Simulation summary

Calculations on CsBa2Nb3O10 (No. 123) with r2SCAN yield a first-order pressure coefficient of the electronic gap of -20.6 meV/GPa, a calculated volume deformation potential of the band gap aV of 1.70 eV, a calculated aV (lowest direct gap) of 1.56 eV and an inverse volume compressibility of 82.6 GPa.
With r2SCAN+rVV10, we obtain for Sr2ZnHfSe5 (No. 36) a first-order pressure coefficient of the electronic gap of -50.5 meV/GPa, a calculated volume deformation potential of the band gap aV of 2.40 eV, a calculated aV (lowest direct gap) of 2.14 eV and an inverse volume compressibility of 47.6 GPa.
Calculations on Ca2ScNbO6 (P21/c) with r2SCAN yield a first-order pressure coefficient of the electronic gap of 10.6 meV/GPa, a calculated volume deformation potential of the band gap aV of -1.77 eV, a calculated aV (lowest direct gap) of -1.77 eV and an inverse volume compressibility of 166 GPa.
With r2SCAN, we obtain for Tl3Sc2SbS6 (No. 12) a first-order pressure coefficient of the electronic gap of -36.5 meV/GPa, a calculated volume deformation potential of the band gap aV of 1.94 eV, a calculated aV (lowest direct gap) of 0.78 eV and an inverse volume compressibility of 53.2 GPa.
Calculations on VCl3 (vanadium(III) chloride) (No. 2) with r2SCAN+U+rVV10 yield a first-order pressure coefficient of the electronic gap of -55.1 meV/GPa, a calculated volume deformation potential of the band gap aV of 1.01 eV, a calculated aV (lowest direct gap) of 0.75 eV, a volume scaling exponent of the magnetic moment of 0.07 and an inverse volume compressibility of 18.2 GPa.
With r2SCAN, we obtain for KTeF5 (potassium pentafluorotellurate) (No. 57) a first-order pressure coefficient of the electronic gap of -17.5 meV/GPa, a calculated volume deformation potential of the band gap aV of 0.26 eV, a calculated aV (lowest direct gap) of -0.15 eV and an inverse volume compressibility of 15.0 GPa.
Experimentally, CaCr2O4 (Pnma) has a bulk modulus of 183 GPa (295 K, synchrotron X-ray diffraction to 16.2 GPa). Calculations on β-calcium chromite with r2SCAN+U yield a first-order pressure coefficient of the electronic gap of 8.8 meV/GPa, a calculated volume deformation potential of the band gap aV of -1.70 eV, a calculated aV (lowest direct gap) of -1.59 eV, a volume scaling exponent of the magnetic moment of 0.22 and an inverse volume compressibility of 194 GPa.
Experimentally, Bi2Te3 (R-3m) has a pressure slope of the gap of -20 meV/GPa and a bulk modulus of 37.4 GPa (at room temperature). Calculations on Bi2Te3 (bismuth telluride) (No. 167) with r2SCAN+rVV10 yield a first-order pressure coefficient of the electronic gap of 26.3 meV/GPa, a calculated volume deformation potential of the band gap aV of -1.10 eV, a calculated aV (lowest direct gap) of -0.51 eV and an inverse volume compressibility of 41.9 GPa.
Calculations on Ag2CdSiSe4 (I-42m) with r2SCAN+rVV10 yield a first-order pressure coefficient of the electronic gap of 49.3 meV/GPa, a calculated volume deformation potential of the band gap aV of -2.87 eV, a calculated aV (lowest direct gap) of -2.42 eV and an inverse volume compressibility of 58.1 GPa.
With r2SCAN, we obtain for AuScSnS3 (Cmcm) a first-order pressure coefficient of the electronic gap of -116 meV/GPa, a calculated volume deformation potential of the band gap aV of 5.86 eV, a calculated aV (lowest direct gap) of 3.52 eV and an inverse volume compressibility of 50.5 GPa.
Calculations on TeSe2 (No. 1) with r2SCAN+rVV10 yield a first-order pressure coefficient of the electronic gap of -127 meV/GPa, a calculated volume deformation potential of the band gap aV of 2.18 eV, a calculated aV (lowest direct gap) of 3.57 eV and an inverse volume compressibility of 17.1 GPa.
With r2SCAN+rVV10, we obtain for Rb2S2 (rubidium disulfide) (No. 189) a first-order pressure coefficient of the electronic gap of 31.2 meV/GPa, a calculated volume deformation potential of the band gap aV of -0.59 eV, a calculated aV (lowest direct gap) of -1.08 eV and an inverse volume compressibility of 18.9 GPa.
With r2SCAN+rVV10, we obtain for Sr2GeS4 (Ama2) a first-order pressure coefficient of the electronic gap of -10.5 meV/GPa, a calculated volume deformation potential of the band gap aV of 0.41 eV, a calculated aV (lowest direct gap) of 0.41 eV and an inverse volume compressibility of 39.0 GPa.
With r2SCAN+rVV10, we obtain for Eu(NO3)3 (No. 14) a first-order pressure coefficient of the electronic gap of 43.4 meV/GPa, a calculated volume deformation potential of the band gap aV of -0.97 eV, a calculated aV (lowest direct gap) of -0.92 eV, a volume scaling exponent of the magnetic moment of 0.08 and an inverse volume compressibility of 22.3 GPa.
Calculations on YSc3O6 (No. 206) with r2SCAN yield a first-order pressure coefficient of the electronic gap of 9.5 meV/GPa, a calculated volume deformation potential of the band gap aV of -1.67 eV, a calculated aV (lowest direct gap) of -1.87 eV and an inverse volume compressibility of 175 GPa.
When Y2Si2O7 (γ, P21/c) is measured, the bulk modulus is 112 GPa (ceramic). With r2SCAN, we obtain for δ-yttrium disilicate (No. 62) a first-order pressure coefficient of the electronic gap of 36.5 meV/GPa, a calculated volume deformation potential of the band gap aV of -4.33 eV, a calculated aV (lowest direct gap) of -4.32 eV and an inverse volume compressibility of 119 GPa.
With r2SCAN, we obtain for K2(OH)Br (No. 11) a first-order pressure coefficient of the electronic gap of 136 meV/GPa, a calculated volume deformation potential of the band gap aV of -2.54 eV, a calculated aV (lowest direct gap) of -2.54 eV and an inverse volume compressibility of 18.6 GPa.
Calculations on NaClO4·H2O (No. 15) with r2SCAN yield a first-order pressure coefficient of the electronic gap of 143 meV/GPa, a calculated volume deformation potential of the band gap aV of -2.22 eV, a calculated aV (lowest direct gap) of -2.15 eV and an inverse volume compressibility of 15.5 GPa.
Calculations on ZnCoMnF6 (No. 163) with r2SCAN+U yield a first-order pressure coefficient of the electronic gap of -17.8 meV/GPa, a calculated volume deformation potential of the band gap aV of 1.68 eV, a calculated aV (lowest direct gap) of 1.68 eV, a volume scaling exponent of the magnetic moment of 0.05 and an inverse volume compressibility of 94.3 GPa.
Measurements on PbAl2Si2O8 (C2/c) find a bulk modulus of 76.4 GPa (monoclinic feldspar, single crystal, 300 K, single-crystal XRD in diamond-anvil cell). Calculations on lead feldspar (PbAl2Si2O8) (No. 15) with r2SCAN yield a first-order pressure coefficient of the electronic gap of 66.3 meV/GPa, a calculated volume deformation potential of the band gap aV of -4.93 eV, a calculated aV (lowest direct gap) of -4.87 eV and an inverse volume compressibility of 74.4 GPa.
In the lab, ZnS (cubic, F-43m) shows a bulk modulus of 78 GPa (293 K, polycrystal average from single-crystal data). In the lab, ZnS (phase not stated) shows a pressure slope of the gap of 57 meV/GPa (direct gap E0). Calculations on ZnS (zinc sulfide) (No. 156) with r2SCAN yield a first-order pressure coefficient of the electronic gap of 58.6 meV/GPa, a calculated volume deformation potential of the band gap aV of -4.60 eV, a calculated aV (lowest direct gap) of -4.60 eV and an inverse volume compressibility of 78.6 GPa.
With r2SCAN, we obtain for CaMgS2 (No. 166) a first-order pressure coefficient of the electronic gap of -36.1 meV/GPa, a calculated volume deformation potential of the band gap aV of 2.51 eV, a calculated aV (lowest direct gap) of 0.76 eV and an inverse volume compressibility of 69.6 GPa.
In experiments on SnO2 (P42/mnm), the bulk modulus is 212.31 GPa (rutile, 298 K, adiabatic, Hill average from single-crystal constants, ultrasonic pulse). Calculations on tetragonal rutile tin dioxide with r2SCAN yield a first-order pressure coefficient of the electronic gap of 53.3 meV/GPa, a calculated volume deformation potential of the band gap aV of -10.8 eV, a calculated aV (lowest direct gap) of -10.8 eV and an inverse volume compressibility of 203 GPa.
Calculations on Ag5IO6 (silver orthoperiodate) (No. 167) with r2SCAN yield a first-order pressure coefficient of the electronic gap of 3.9 meV/GPa, a calculated volume deformation potential of the band gap aV of -0.39 eV, a calculated aV (lowest direct gap) of -0.60 eV and an inverse volume compressibility of 100 GPa.